Simulation summary

Task: estimate the r2SCAN meta-GGA result for Sc2PtCuGa4 (space group Amm2).
Answer: K_0 120 GPa

Task: estimate the r2SCAN meta-GGA result for AgTiTeO6 (space group C2/c).
Answer: K_0 95 GPa

Q: What does r2SCAN meta-GGA give for Er2Mg2Ru (space group I4/mmm)?
A: The K_0 is 58 GPa.

Task: estimate the r2SCAN meta-GGA result for titanium diantimonide (space group I4/mcm).
Answer: K_0 94 GPa
In experiments on it, the bulk modulus is 91 GPa (CuAl2-type, resonant ultrasound spectroscopy).

Task: estimate the r2SCAN meta-GGA result for Ba2ZnMoO6 (space group Fm-3m).
Answer: K_0 142 GPa

Q: What does r2SCAN meta-GGA give for Sc4N3F2 (space group C2/m)?
A: The K_0 is 136 GPa.

Task: estimate the BEEF-vdW result for InGa2P2As (space group I-4m2).
Answer: K_0 63 GPa

Task: estimate the DFT (PBEsol) result for CaHgBr2 (space group R-3m).
Answer: K_0 8 GPa